- tetragonal Ag₂CdGeS₄ in I4̄: HSE calculated least direct gap 1.95 eV [measured: Ag2CdGeS4 (Pna21): band gap 2.32 eV (UV/vis/NIR diffuse reflectance)]
- trigonal NaPtPuO₆ in P3̄1c: HSE calculated least direct gap 2.14 eV
- triclinic C₁₈H₂₄CuN₂O₁₂ in P1̄: HSE calculated least direct gap 3.11 eV
- hexagonal CaAgAs in P6₃mc: HSE calculated least direct gap 0.52 eV, calculated band gap with spin-orbit coupling 0.46 eV, calculated least direct gap with spin-orbit coupling 0.46 eV
- orthorhombic Mg₂CdSeS₂ in Cmc2₁: HSE calculated least direct gap 3.38 eV, calculated band gap with spin-orbit coupling 3.31 eV, density 3.41 g/cm³, energy above competing phases 36 meV/atom
- villiaumite (NaF), r²SCAN-relaxed geometry: HISS calculated least direct gap 9.91 eV [measured: band gap 11.6 eV (NaCl structure)]
- C13H11BrN2O3S in P21: HSE calculated least direct gap 2.95 eV, calculated band gap with spin-orbit coupling 2.95 eV
- C8H12O8Si in P-421c: HSE calculated least direct gap 6.52 eV, calculated band gap with spin-orbit coupling 6.52 eV
- rhombohedral Ag₃AmS₃ in R3̄: HSE calculated least direct gap 0.77 eV
- orthorhombic Ba₂LaGaSe₅ in Cmc2₁: r²SCAN+rVV10 calculated least direct gap 1.26 eV
- triclinic C₂₀H₂₀CuN₁₀O₈ in P1̄: HSE calculated least direct gap 3.29 eV
- hexagonal TmH₃ in P3̄c1: HSE (remark: 4f levels left out) calculated least direct gap 0.12 eV
- rhombohedral SnP₂S₆ in R3: HSE calculated least direct gap 2.37 eV, calculated band gap with spin-orbit coupling 2.16 eV, calculated least direct gap with spin-orbit coupling 2.36 eV [measured: band gap 2.3 eV (layered rhombohedral R3, single crystal, UV-Vis-NIR transmission)]
- monoclinic Ag₂ZnSiO₄ in Pc: HSE calculated least direct gap 2.36 eV, calculated band gap with spin-orbit coupling 2.19 eV
- antiperovskite Li₃HTe: HSE calculated least direct gap 4.54 eV, calculated band gap with spin-orbit coupling 3.62 eV, calculated least direct gap with spin-orbit coupling 4.54 eV
- rhombohedral Tl₃Y₃NpSe₈ in R3̄m: HSE calculated least direct gap 1.48 eV
- hexagonal NaNbTe₂ in P6₃/mmc: HSE calculated least direct gap 1.14 eV
- monoclinic Y₂MnScS₆ in P2₁/c: HSE calculated least direct gap 1.05 eV
- triclinic CaV₂F₁₂ in P1̄: r²SCAN+rVV10 calculated least direct gap 3.62 eV
- Ca3HgF8 in Pm-3m: HSE calculated least direct gap 5.61 eV, calculated band gap with spin-orbit coupling 5.23 eV, calculated least direct gap with spin-orbit coupling 5.34 eV
- monoclinic ordered AgAlSe₀.₅S₁.₅ in C2: HSE calculated least direct gap 2.90 eV, calculated band gap with spin-orbit coupling 2.88 eV, density 4.16 g/cm³, energy above competing phases 4 meV/atom
- pyroxmangite (MnSiO3) in P-1: HSE calculated least direct gap 4.34 eV
- trigonal LiInS₂ in P3m1: HSE calculated least direct gap 3.44 eV [measured: LiInS2 (orthorhombic, Pna21): band gap 3.57 eV]
- triclinic Be₂Nb₂O₇ in P1̄: HSE calculated least direct gap 4.44 eV, calculated band gap with spin-orbit coupling 4.15 eV, density 4.60 g/cm³, energy above competing phases 43 meV/atom